Calculated properties

Bi₄SnTe₇ (P3̄m1), (0001) facet, outermost layer Te, subsurface Bi, Te and Bi, from the bulk band edges | r2SCAN+rVV10 | valence band maximum below the vacuum level: 5.11 eV
Ti3Pt (Pm-3n), +4.5% shear strain between [001] and [110] | TM | theoretical energy band gap: 0.00 eV [experiment: unstrained Ti3Pt (Pm-3n): band gap 0 eV (a metal, no gap)]
Rb₂Th₂S₅ (Cmce) | r2SCAN+rVV10 | distance to the convex hull: 4 meV per atom | E_coh per atom: 5.38 eV per atom | density: 5.36 g/cm³ | formation enthalpy with spin-orbit coupling: -2.073 eV per atom
AlBN₂ (R3m), (0001) in-plane biaxial strain of +3% | DFT-r2SCAN | lowest q = 0 optical phonon frequency ν_opt (minus sign if imaginary): 310.9 cm⁻¹
Sc₂CoIr₅B₂ (P4/mbm) | DFT-r2SCAN | number of electrons in occupied 2p states per B atom: 2.6 | occupied B 2p band center relative to the Fermi level: -5.39 eV
ordered ZnSnSb₀.₅As₁.₅ (C2) | r2SCAN with spin–orbit coupling (remark: The undoped crystal's own electrons and holes change the coefficient by 10 μV/K or more up to 10¹⁸ per cm³ at 300 K, up to 10¹⁹ at 600 K and up to 10¹⁹ at 900 K, and the second set's often at heavier doping and lower temperature too. Those values, of which some even have their sign reversed, hang on the gap, and on giving electrons and holes the same relaxation time. r2SCAN usually makes a gap too narrow. HSE06 gives these bands a gap of 0.46 eV) | number density of carriers of each sign without doping at 300 K: 8.4e+16 cm⁻³ | number density of carriers of each sign without doping at 600 K: 8.4e+17 cm⁻³ | number density of carriers of each sign without doping at 900 K: 3.6e+18 cm⁻³
4H-SiC(0001) contacted by CaAu₅ | r2SCAN with HSE06 band edges (remark: this method failed its lab check) | n-type Schottky barrier: 1.93 eV | p-type Schottky barrier: 1.20 eV
ordered Mg₀.₂Zn₀.₈Pt (P4/mmm) | DFT-r2SCAN | CIELAB lightness: 81 | color coordinate a*: 0.00 | b* coordinate in CIELAB colour space: 5 | metric chroma C*_ab: 5
amorphous La₀.₄O₀.₆, Zn-for-La substitution (ZnLa), averaged over sites | DFT-HSE06 (remark: this method missed its lab check; a learned potential made the glass) | ε_vert(0→-1) − E_VBM: 2.38 eV | vertical (Franck–Condon) 0 → -1 transition level below the CBM: 2.38 eV
Cs₃NbCl₇ (P4/mbm) | r2SCAN+rVV10 | electron band mass: 3.00 mₑ
ZrTi₂ZnC (P4/mmm) | DFT-r2SCAN | electric field gradient (EFG) V_zz at zirconium nuclei: -20.0 ×10²¹ V/m² | zirconium electric field gradient (EFG) asymmetry parameter: 0.01 | magnitude of the Zr quadrupole coupling constant: 85.2 MHz | highest nuclear quadrupole resonance frequency of zirconium: 25.6 MHz | electric field gradient (EFG) V_zz at titanium nuclei: -13.3 ×10²¹ V/m² | titanium electric field gradient (EFG) asymmetry parameter: 0.04
Fr₃Cu₃Sb₂ (R3̄m) | r2SCAN+rVV10 | volume: 35.3 Å³ per atom